- YbTh(PO4)2 (C2): DFT (r2SCAN) electric field gradient V_zz at Th -50.3 ×10²¹ V/m², asymmetry parameter η of the Th EFG tensor 0.14, magnitude of the Th quadrupole coupling constant 3784 MHz, highest pure quadrupole resonance frequency of thorium 1131 MHz, electric field gradient V_zz at P 2.87 ×10²¹ V/m², asymmetry parameter η of the P EFG tensor 0.96
- Ba2TeS (R-3m): r2SCAN+rVV10 shifted to the HSE06 gap theoretical absorption onset relative to the band gap 0.37 eV, E_onset (direct absorption, α = 10/μm) 3.02 eV, direct contribution to the absorption coefficient at 589 nm 0.00 per μm, limiting efficiency of a 0.5-micrometre-thick solar cell based on the direct absorption spectrum 7.3 %
- neodymium mononitride (Fm-3m): DFT (r2SCAN) (remark: 4f levels left out) hull distance 0.0 meV/atom, D_calc 7.67 g/cm3; vs experimental value: density 7.69 g/cm³ (cubic, 298 K)
- Ag3NbTe2Se2 (Cmm2): r2SCAN+rVV10 and r2SCAN Raman shift Δν̃ of the most intense peak 186 cm-1, area % of the strongest Raman peak 29, Raman efficiency (strongest line) 2100 ×10⁻⁹ per cm per sr, total Raman scattering efficiency 7200 ×10⁻⁹ per cm per sr, mean ε_∞ 6.40
- Ti5BBi3 (P63/mcm): DFT (r2SCAN) mean atoms-in-molecules (AIM) charge on Ti 1.14 e, mean atoms-in-molecules (AIM) charge on B -1.72 e, mean atoms-in-molecules (AIM) charge on Bi -1.32 e
- NiGa2S4 (C2): DFT (r2SCAN) theoretical E_g (direct) 0.77 eV; vs experimental value: NiGa2S4 (P-3m1): smallest direct gap 1.71 eV (0 K, direct absorption edge against temperature)
- Ba2Au4ZnGa3 (P-4m2): DFT (r2SCAN) D_calc 9.75 g/cm3
- trigonal selenium: r2SCAN+rVV10 shifted to the HSE06 gap index of refraction at 589 nm for light polarized perpendicular to the c-axis 3.75, n (E ∥ c, λ = 589 nm) 4.84; vs experimental value: refractive index 2.9 (hexagonal, at 4000 nm, in the basal plane), refractive index 3.7 (hexagonal, at 4000 nm, along c)
- AgAuF4 (I4/mcm), (100) surface, ending in 2 F over AgAu: DFT (r2SCAN) outward displacement of the outermost F atoms relative to the slab centre -0.08 Å
- Ni2AuIn (I-4m2): DFT (r2SCAN) Ni 3d PDOS at E_F (states/eV/Ni atom) 0.69, Au 5d PDOS at E_F (states/eV/Au atom) 0.080, In 5s PDOS at E_F (states/eV/In atom) 0.065, In 5p PDOS at E_F (states/eV/In atom) 0.26
- Gd11Y5O24 (C2): DFT (r2SCAN) specific heat at constant volume at 298 K 0.322 J/g·K
- AgCu5 (P4/mmm): PET-MAD-S 1.6 (machine-learned potential) cell volume per atom 12 Å³/atom
- IrNiSi (P4/nmm): PBEsol+DMFT maximum dynamically screened moment of a d shell in the paramagnetic state 0.087 μ_B, max. d-shell μ_inst 0.985 μ_B, quasiparticle mass enhancement 1.148
- Ca2BiS (R-3m), (11-20) surface, 4.0 Å film: DFT (LDA) (remark: doubtful) D(E) averaged from about 0.2 eV below to about 0.2 eV above E_F 0.121 states/eV per atom
- orthorhombic silicon disulfide: r2SCAN+rVV10 shear modulus of elasticity 8 GPa, modulus of elasticity in tension 21 GPa
- Ni3O8 (R-3), S substitutional on O (4-fold site), on 1 of 24 sublattice sites: DFT (r2SCAN) (remark: not the ground state) lattice parameter along the a axis 6.698 Å, unit-cell edge length c 8.031 Å, mean dopant–nearest-neighbour distance 1.592 Å, atomic volume change ΔΩ/Ω_0 3.697 %
- CoNi4Pd4 (I4/mmm): DFT (r2SCAN) D_calc 10.37 g/cm3, cohesive energy 4.38 eV atom⁻¹, Fermi-level density of states 0.847 per eV per atom
- LuPdSn (P-62m): DFT (r2SCAN) mean atoms-in-molecules (AIM) charge on Lu 1.65 e, mean atoms-in-molecules (AIM) charge on Pd -1.37 e, mean atoms-in-molecules (AIM) charge on Sn -0.28 e
- Mg2Rh3Te (P-3m1): DFT (r2SCAN) ε′(633 nm) 1.6, dielectric loss factor ε″ at 633 nm wavelength 19
- TiCu5Zn4 (P4/mmm): DFT (r2SCAN) largest spin magnetic moment in an atom-centered sphere 0.64 μ_B
- ZnFeGeO4 (P4122): r2SCAN+U electron effective mass in the ab plane 0.30 m0, m_e* along c 0.31 m0
- MgTcCN (R3m): DFT (r2SCAN) shear modulus of elasticity 178 GPa, modulus of elasticity in tension 429 GPa
- Y3Co2Ge3 (Cmcm), (010) surface, ending in 2 Y over 2 Ge: DFT (r2SCAN) Co magnetic moment (topmost sites, within atomic spheres) 1.40 μ_B
- Na2Li(NH2)3 (P42/m), C substitutional on N, Wyckoff site 8k, x = 0.2, y = 0.72, z = 0.34: r2SCAN with HSE06 band edges (0/+1) thermodynamic transition level above the valence band edge 1.50 eV, donor ionization energy (0/+1) 2.49 eV, acceptor ionization energy (-1/0) 2.93 eV, (-1/0) thermodynamic transition level below the conduction band edge 1.06 eV